HSE06 hybrid DFT predicts that CuNi4Se8 (F-43m) has a computed energy gap of 0.00 eV.

As measured, Fe5Eu3O12 (Ia-3d) has a C44 of 76.2 GPa (ultrasonic velocities). PBE+U gives Fe₅Eu₃O₁₂ (No. 230) an elastic stiffness c33 of 222 GPa, an elastic stiffness c44 of 61.3 GPa and an elastic stiffness c66 of 61.3 GPa.

r2SCAN meta-GGA predicts that Ga₂CuBa₂ (No. 12) has a barium 5p occupation number per atom of 5.9, a centre of gravity of the occupied Ba 5p states with respect to the Fermi energy of -13.92 eV, a copper 3d occupation number per atom of 9.8, a centre of gravity of the occupied Cu 3d states with respect to the Fermi energy of -2.72 eV, a gallium 4s occupation number per atom of 1.5 and a centre of gravity of the occupied Ga 4s states with respect to the Fermi energy of -5.92 eV.

In experiments on NaAsSe2 (gamma, monoclinic Pc), the band gap is 1.87 eV (powder, 300 K, diffuse reflectance). SCAN gives δ-NaAsSe₂ a computed Eg (direct) of 1.29 eV.

r2SCAN meta-GGA gives GdH3 (P-3c1) a ΔE to next VB (same spin) of 1.18 eV.

PBE0 predicts that the complex formed by a B-for-Mg substitution and a B-for-Mg substitution (BMg–BMg) in B1 MgO has an E_bind (positive if bound) for B_Mg (q = +1) + B_Mg (q = +1) ⇌ (B_Mg–B_Mg) (q = +2) of 0.73 eV, an E_bind (positive if bound) for B_Mg (q = 0) + B_Mg (q = 0) ⇌ (B_Mg–B_Mg) (q = 0) of 4.66 eV and an E_bind (positive if bound) for B_Mg (q = -1) + B_Mg (q = 0) ⇌ (B_Mg–B_Mg) (q = -1) of 4.58 eV.

r²SCAN+rVV10 gives MnSr₂BaSe₄ (No. 63) a single-crystal elastic constant C44 of 10.6 GPa, a single-crystal elastic constant C55 of 24.0 GPa and a single-crystal elastic constant C66 of 32.4 GPa.

r2SCAN meta-GGA gives AlSrSi (No. 187) (remark: metallic, and in good metals electrons carry most of the heat) a ratio of bulk to shear moduli (K/G) of 1.32, a P-wave velocity VP of 5.95 km/s, a transverse speed of sound of 3.66 km/s, a vm of 4.04 km/s, a Debye temperature of 411 K and a minimum lattice thermal conductivity of 0.87 W/(m K).

HSE06 hybrid DFT gives NbCsRb₂O₄ (No. 121) a computed direct gap Eg,dir of 4.981 eV.

r2SCAN meta-GGA gives HfMg₆S₈ (No. 225) (at T = 600 K) a 50% thermal conductivity accumulation frequency of 63 cm^-1 and a 90% thermal conductivity accumulation frequency of 239 cm^-1.

r²SCAN+U gives VAm₂MgO₆ (No. 12) an electric field gradient Vzz at Mg of 0.58 ×10²¹ V/m², an EFG asymmetry (Mg) of 0.89, an absolute value of eQV_zz/h at the magnesium nucleus of 2.80 MHz, a highest ν_NQR(Mg) of 0.753 MHz, an electric field gradient Vzz at V of 4.77 ×10²¹ V/m² and an EFG asymmetry (V) of 0.67.

r2SCAN meta-GGA predicts that ZnAgNaF₄ (No. 74) has an electron density-of-states effective mass of 0.55 m₀, an effective conduction band density of states (300 K) of 1e+19 cm⁻³, a CB1–CB2 separation of 4.06 eV, a hole effective mass of 6.6 m₀, a mh* (DOS) of 12 m₀ and a 300 K effective density of valence-band states NV of 1e+21 cm⁻³.

r²SCAN shifted to the HSE06 gap predicts that ZnSrF₆ (No. 2) has a computed absorption edge offset above Eg of 0.13 eV, an energy at which direct absorption first reaches 10 per micrometre of 2.42 eV, an α_direct at λ = 589 nm of 0.00 per μm and an ideal solar cell efficiency for a 0.5 μm thick absorber with direct absorption only of 14.5 %.

HSE06 hybrid DFT predicts that TiMnYO₄F (No. 62) has a magnetic moment per atom of 0.00 μB/atom.

HSE06 hybrid DFT predicts that Sc₂GeSe (No. 166) has an average volume per atom of 20.9 Å³ per atom.

r2SCAN meta-GGA predicts that Nb₅Ta₇ (No. 65) has a CIE 1976 lightness of 72, an a* value of 5, a CIELAB b* of -4 and a metric chroma C*ab of 6.